{"compound": "trigonal K2Pb2Ge2O7", "space_group": "P-3, #147", "method": "r²SCAN", "m*_DOS (electrons) [m_0]": 0.96, "effective DOS N_c (T = 300 K) [cm⁻³]": 2.4e+19, "energy difference between the first and second conduction bands [eV]": 1.70, "m_h* [m_0]": 3.4, "density of states effective mass of holes [m_0]": 4.4, "VB effective density of states at 300 K [cm⁻³]": 2.3e+20}
{"compound": "trigonal TiVI6(21-30) surface", "space_group": "P-31m, #162", "method": "r²SCAN", "specific surface energy [J/m2]": 0.04}
{"compound": "triclinic LaAlO3", "space_group": "P-1, #2", "experiment": "LaAlO3 (R-3c): refractive index 2 (single crystal, at 611 nm); LaAlO3 (perovskite, R-3c): electronic permittivity 4.51 (single crystal, FTIR reflectivity with factorized TO-LO fit)", "method": "r2SCAN shifted to the HSE06 gap", "refractive index in the long-wavelength limit": 1.84, "high-frequency dielectric constant ε_∞": 3.40, "refractive index at a wavelength of 589 nm": 1.87, "long-wavelength birefringence": 0.034, "birefringence value (Δn) at λ = 589 nm": 0.035, "ν_d": 47}
{"compound": "ZnGa2Te2S2", "space_group": "C2", "method": "r2SCAN+rVV10", "V_zz(Zn) [×10²¹ V/m²]": -1.59, "electric field gradient asymmetry η at the zinc nucleus": 0.49, "magnitude of C_Q(Zn) [MHz]": 4.70, "maximum zinc nuclear quadrupole resonance (NQR) frequency [MHz]": 1.35, "V_zz(Te) [×10²¹ V/m²]": -29.0, "electric field gradient asymmetry η at the tellurium nucleus": 0.60}
{"compound": "Ca4Hg3Cd", "space_group": "R-3m", "method": "r²SCAN", "ρλ product along the least favorable axis [×10⁻¹⁶ Ω m²]": 11.9}
{"compound": "tetragonal GaCrCl2F", "space_group": "P4/mmm, #123", "method": "r2SCAN+U", "in-plane (ab) electron effective mass [m_0]": 0.41, "c-axis electron effective mass [m_0]": 0.25}
{"compound": "α-Si3N4", "space_group": "P31c", "system": "(11-20) surface", "experiment": "Si3N4 (phase not stated): mean surface energy 1.8 J/m² (powder, clean, not oxidised)", "method": "r²SCAN", "remark": "may be polar", "specific surface energy [J/m2]": 2.71}
{"compound": "monoclinic ordered TaSe0.25S2.75", "space_group": "Pm, #6", "method": "OFR2", "remark": "doubtful: it includes the strain energy of another functional's geometry", "alloy formation enthalpy from the P21/m parent compounds TaSe3 and TaS3 [meV atom⁻¹]": -10.68}
{"compound": "Mg2V3O8", "space_group": "C2/m", "method": "HSE", "computed direct gap E_g^dir [eV]": 2.47}
{"compound": "monoclinic Tl2Mn3Te6", "space_group": "C2/m, #12", "method": "HSE", "computed electronic band gap [eV]": 0.00}
{"compound": "SnSe2/GaSe heterobilayer", "method": "r2SCAN+rVV10", "binding energy E_b [meV Å⁻²]": 12.3, "interlayer spacing [Å]": 3.60, "interface dipole (ID) [eV]": 0.0459}
{"compound": "monoclinic Mg3Nb2O8", "space_group": "C2/m, #12", "system": "uniaxial ε_[001] = -4.5%, ε_⊥ = 0", "method": "HSE06+BSE", "lowest direct exciton binding energy [eV]": 1.634, "E_X (lowest bright state) [eV]": 4.880, "index of refraction n at a wavelength of 589 nm accounting for electron-hole attraction": 1.973}